Calculated properties

Crystal; Space group; System; Functional; Remark; Result; experiment
SrInPuBr6; P-31c, no. 163; -; r2SCAN+rVV10; -; magnetisation 0.17 T; -
SnS2; Fd-3m, no. 227; absolute temperature 300 K; r²SCAN; -; "frequency below which heat is carried in 100 nm grains (50%) 52 cm-1; frequency below which heat is carried in 100 nm grains (90%) 176 cm-1"; -
YPtCuIn; F-43m, no. 216; -; r²SCAN; -; "absorption of a small sphere in water (400 to 700 nm) 28 μm²/μm³; absorption of a small sphere in water (700 to 1350 nm) 3.9 μm²/μm³"; -
Ba3AlN3; P63/m; -; r²SCAN; -; volume 23 Å³/atom; -
ordered GaAs0.625Sb0.375; R3m, no. 160; -; r²SCAN; -; "lowest optical phonon at the zone centre (negative if imaginary) 28.46 cm⁻¹; mean lattice thermal conductivity at 300 K 19.33 W/(m K); lattice thermal conductivity across the c axis at 300 K 22.07 W/(m K); lattice thermal conductivity along the c axis at 300 K 13.85 W/(m K); mean lattice thermal conductivity at 300 K with a single isotope of each element 19.73 W/(m K)"; -
W3Si4As2; I4/mmm, no. 139; -; r2SCAN+rVV10; -; calculated band gap 0.0 eV; -
TaB2 (10-11) [P6/mmm]/Nb (110) [Im-3m] junction; -; -; r2SCAN+rVV10; -; "work of separation 4.16 J/m²; shortest distance across 2.21 Å; contact potential -0.20 eV"; -
glassy Hf–Si–O (16.7 at.% Hf, 16.7 at.% Si and 66.7 at.% O); -; O self-interstitial; HSE06; "this method missed its lab check; a learned potential made the glass"; "standard deviation over sites of the vertical level above valence band (charge +1 to 0) 0.61 eV; standard deviation over sites of the vertical level above valence band (charge -1 to -2) 0.28 eV; standard deviation over sites of the vertical level above valence band (charge -2 to -1) 0.19 eV"; -
GdP5; P21/m, no. 11; -; r²SCAN; -; "mean phonon frequency 267 cm-1; Debye temperature of the mean phonon frequency 512 K; widest phonon gap 85 cm-1; zero point energy 49.7 meV/atom; isochoric specific heat at 298 K 0.408 J/(g K)"; -
La2Ni3Ir; R-3m; -; r²SCAN; -; "electrons per atom (filled shells, La 5d) 2.5; band centre from the Fermi level (filled shells, La 5d) -2.91 eV; electrons per atom (filled shells, La 4f) 0.3; band centre from the Fermi level (filled shells, La 4f) -2.03 eV; electrons per atom (filled shells, Ni 3d) 8.8; band centre from the Fermi level (filled shells, Ni 3d) -1.82 eV"; -
LaTe2; C2/m, no. 12; uniaxial [100] strain of +0.75%; MACE-MPA-0 (machine-learned potential); -; "energy relative to the unstrained cell 0.106 meV/atom; uniaxial stress, positive in tension 0.119 GPa"; -
La2MgCu3Zn4; P-4m2, no. 115; -; r²SCAN; -; "field gradient Vzz (La) 3.96 ×10²¹ V/m²; field gradient's asymmetry (La) 0.51; quadrupole coupling size (La) 19.7 MHz; highest NQR line (La) 4.11 MHz; field gradient Vzz (Mg) -0.97 ×10²¹ V/m²; field gradient's asymmetry (Mg) 0.00"; -
GaAs/Ge(001) heterojunction with Sn replacing an interfacial Ge atom; -; 1.55×10¹⁴ atoms/cm²; HSE06; -; "segregation energy (from the interior of Ge) -0.19 eV; shift of the band offsets (GaAs less Ge) -0.01 eV"; -
Y2NBrCl2; C2/m; -; r2SCAN+rVV10; -; "nearest neighbours (Y–N) 2.23 Å; nearest neighbours (Y–Cl) 2.73 Å; nearest neighbours (Y–Br) 2.89 Å"; -
Sr2SnTeSe5; Cmc21, no. 36; -; r2SCAN+rVV10; -; "electrons per atom (filled shells, Se 4p) 4.8; band centre from the Fermi level (filled shells, Se 4p) -2.93 eV"; -
F-43m CdTe(100) on P41212 TeO2(101); -; -; r2SCAN+rVV10 with HSE06 band edges; -; "valence offset (film less substrate) 2.11 eV; conduction offset (film less substrate) -0.727 eV"; -
Ti2Ru2NiCuAl2; P-4m2, no. 115; -; SevenNet-l3i5 (machine-learned potential); -; volume 14 Å³/atom; -
CrPt3; I4/mmm, no. 139; lattice parameters set to CrAu3 values; mBEEF; -; "density of states within about 0.2 eV of the Fermi level 1.494 states/eV per atom; spin polarisation near the Fermi level 41.03 %; largest spin moment on one atom 3.476 μB"; unstrained CrPt3 (Pm-3m): ordered moment 2.88 μB (for Cr, polarized neutron diffraction)
Sc2NiAu; Fm-3m, no. 225; -; r²SCAN; -; "mean Bader charge (Sc) 1.59 e; mean Bader charge (Ni) -1.23 e; mean Bader charge (Au) -1.95 e"; -
Rb2Pd3Se4; Fddd, no. 70; N at the Se position; r2SCAN+rVV10 with HSE06 band edges; -; "unpaired electrons (charge +1) 0.00; unpaired electrons (charge 0) 1; unpaired electrons (charge -1) 0.00"; -
Na2NiRhF8; Cmmm; -; HSE06; -; calculated band gap 1.5 eV; -
MgNb2Ir2; P4/mbm; (100) surface, 15.3 Å film; r²SCAN; -; density of states within about 0.2 eV of the Fermi level 0.826 states/eV per atom; -
CuAuIn; Imma, no. 74; -; r²SCAN; -; "nearest neighbours (Cu–Au) 2.62 Å; nearest neighbours (Cu–Cu) 2.62 Å; nearest neighbours (Cu–In) 2.95 Å"; -
Ni5Ge3 (100) [C2]/BP (110) [F-43m] junction, fit 4; -; -; r2SCAN+rVV10; this method failed a lab check: work of separation; work of separation 2.47 J/m²; -